Simulation summary

GGA-PBEsol run on LiGaSi₂O₆ [C222] finished: minimum optical phonon frequency ω_min at the Γ point (imaginary modes negative) = -33.29 1/cm, orientationally averaged electronic relative permittivity ε_r,∞ = 2.518, orientationally averaged refractive index in the long-wavelength limit = 1.587
GGA-PBEsol run on Nb4GaSi [I422] finished: minimum optical phonon frequency ω_min at the Γ point (imaginary modes negative) = 127.5 1/cm
MACE-MPA-0 (machine-learned potential) run on MnPt3 [Pm-3m], on the lattice of MnFe3 finished: minimum optical phonon frequency ω_min at the Γ point (imaginary modes negative) = 209.7 1/cm
r²SCAN run on CsPbCO₃F [P6̄m2] finished: minimum optical phonon frequency ω_min at the Γ point (imaginary modes negative) = -97.48 1/cm
GGA-PBEsol run on Ti₃Zn₂Ga intermetallic [P3̄m1] finished: minimum optical phonon frequency ω_min at the Γ point (imaginary modes negative) = 103.4 1/cm
EAM (force field) run on Fe₂Co intermetallic [P3̄m1], biaxially strained by +3% in the (0001) plane, cell otherwise fixed finished: minimum optical phonon frequency ω_min at the Γ point (imaginary modes negative) = 130.8 1/cm
GGA-PBEsol run on MgHgZn2Te4 [P3m1], -2% biaxial strain in the (0001) plane finished: minimum optical phonon frequency ω_min at the Γ point (imaginary modes negative) = 22.63 1/cm
PET-MAD-S 1.6 (machine-learned potential) run on HfAsP [P4/nmm] finished: minimum optical phonon frequency ω_min at the Γ point (imaginary modes negative) = 74.17 1/cm
DFT-LDA run on Al2BiPTe4 [P2/m] finished: minimum optical phonon frequency ω_min at the Γ point (imaginary modes negative) = -112.3 1/cm
EAM (force field) run on WCo₃Al₂ intermetallic [P4/mmm], (001)-plane biaxial strain: -0.75% (remark: doubtful: it relaxed to a cell whose proportions differ from the given one's by over 8%) finished: minimum optical phonon frequency ω_min at the Γ point (imaginary modes negative) = 84.34 1/cm
MACE-MPA-0 (machine-learned potential) run on Rb₅AgO₂Te [P4/mmm] finished: minimum optical phonon frequency ω_min at the Γ point (imaginary modes negative) = 40.77 1/cm
PET-MAD-S 1.6 (machine-learned potential) run on zinc molybdenum nitride ZnMoN₂ [P6₃mc], (101̄0)-plane biaxial strain: +1% finished: minimum optical phonon frequency ω_min at the Γ point (imaginary modes negative) = 60.18 1/cm
r²SCAN run on Ti2InO [P63/mmc] finished: minimum optical phonon frequency ω_min at the Γ point (imaginary modes negative) = 57.32 1/cm
HSE run on L12 Pt₃Al, biaxially strained by -3.6% in the (001) plane, cell otherwise fixed finished: minimum optical phonon frequency ω_min at the Γ point (imaginary modes negative) = 125.3 1/cm
PET-MAD-S 1.6 (machine-learned potential) run on In₂GeTe [I4̄2d], (001)-plane biaxial strain: +1.6% finished: minimum optical phonon frequency ω_min at the Γ point (imaginary modes negative) = 40.71 1/cm
PBEsol+U+D4 run on Hg₃Se₂Te [P3m1] finished: minimum optical phonon frequency ω_min at the Γ point (imaginary modes negative) = 16.63 1/cm
GGA-PBEsol run on magnesium mercury oxide Mg₃Hg₂O₅ [I4/mmm] finished: minimum optical phonon frequency ω_min at the Γ point (imaginary modes negative) = 30.08 1/cm
GGA-PBEsol run on SrSi2-type BaSi₂, (001)-plane biaxial strain: +2.4% finished: minimum optical phonon frequency ω_min at the Γ point (imaginary modes negative) = 53.06 1/cm
SevenNet-0 (machine-learned potential) run on NbMoRuPt intermetallic [Ama2] finished: minimum optical phonon frequency ω_min at the Γ point (imaginary modes negative) = 60.14 1/cm
GGA-PBEsol run on CaF2-type NiSi₂, (001)-plane biaxial strain: +2% finished: minimum optical phonon frequency ω_min at the Γ point (imaginary modes negative) = 298.2 1/cm, phonon-limited basal-plane resistivity at 300 K = 10.53 μΩ cm, e-ph resistivity at 300 K (I ∥ c) = 11.71 μΩ cm, electron-phonon mass enhancement parameter λ = 0.271, mean free path of electrons at 300 K = 13.37 nm [lab value: unstrained NiSi2 (Fm-3m): resistivity = 50 μΩ cm (295 K), resistivity = 50 μΩ cm (approximate value, silicide formed at 750 C)]
MACE-MPA-0 (machine-learned potential) run on SrMg2Cu2 [I4/mmm] finished: minimum optical phonon frequency ω_min at the Γ point (imaginary modes negative) = 98.82 1/cm
SevenNet-0+D3(BJ) (machine-learned potential) run on cubic CsCdCl₃ [Pm3̄m], biaxially strained by +4.5% in the (001) plane, cell otherwise fixed finished: minimum optical phonon frequency ω_min at the Γ point (imaginary modes negative) = 17.48 1/cm
MACE-MPA-0 (machine-learned potential) run on sodium silver sulfide NaAgS [P4/nmm] finished: minimum optical phonon frequency ω_min at the Γ point (imaginary modes negative) = 55.27 1/cm
HSEsol run on titanium copper germanide Ti₂CuGe [P4/mmm], (001)-plane biaxial strain: +1% finished: minimum optical phonon frequency ω_min at the Γ point (imaginary modes negative) = 122.3 1/cm
PET-OMAD-S (machine-learned potential) run on Ag2ZnSnS4 [I-42m] finished: minimum optical phonon frequency ω_min at the Γ point (imaginary modes negative) = 50.70 1/cm
MACE-MPA-0 (machine-learned potential) run on tantalum niobium vanadium carbide Ta₂Nb₂VC₅ [R3m] finished: minimum optical phonon frequency ω_min at the Γ point (imaginary modes negative) = 83.25 1/cm
GGA-PBEsol run on beryllium cadmium mercury telluride Be₂CdHgTe₄ [I4̄] finished: minimum optical phonon frequency ω_min at the Γ point (imaginary modes negative) = 39.07 1/cm
r²SCAN run on V₂WMo intermetallic [Fm3̄m], at a pressure of 1.5 GPa finished: minimum optical phonon frequency ω_min at the Γ point (imaginary modes negative) = 194.9 1/cm
GGA-PBEsol run on TiNbSiC [P6̄m2] finished: minimum optical phonon frequency ω_min at the Γ point (imaginary modes negative) = 107.3 1/cm, phonon-limited basal-plane resistivity at 300 K = 23.83 μΩ cm, e-ph resistivity at 300 K (I ∥ c) = 33.34 μΩ cm, electron-phonon mass enhancement parameter λ = 0.505, mean free path of electrons at 300 K = 5.163 nm
PET-OMAD-S (machine-learned potential) run on HfZrMo₂ intermetallic [P4/mmm] finished: minimum optical phonon frequency ω_min at the Γ point (imaginary modes negative) = 94.82 1/cm
r²SCAN run on CuPt-ordered InAlP₂ [R3m], (0001)-plane biaxial strain: -2% finished: minimum optical phonon frequency ω_min at the Γ point (imaginary modes negative) = 80.34 1/cm, direction-averaged lattice contribution to the thermal conductivity at 300 K = 44.55 W/m·K, κ_L perpendicular to c at 300 K = 49.15 W/m·K, κ_L,c(300 K) = 35.37 W/m·K, Tr(κ_L)/3 at 300 K with zero isotopic mass variance = 44.75 W/m·K
HSE run on TaNiCu₂ intermetallic [P4mm] finished: minimum optical phonon frequency ω_min at the Γ point (imaginary modes negative) = 121.8 1/cm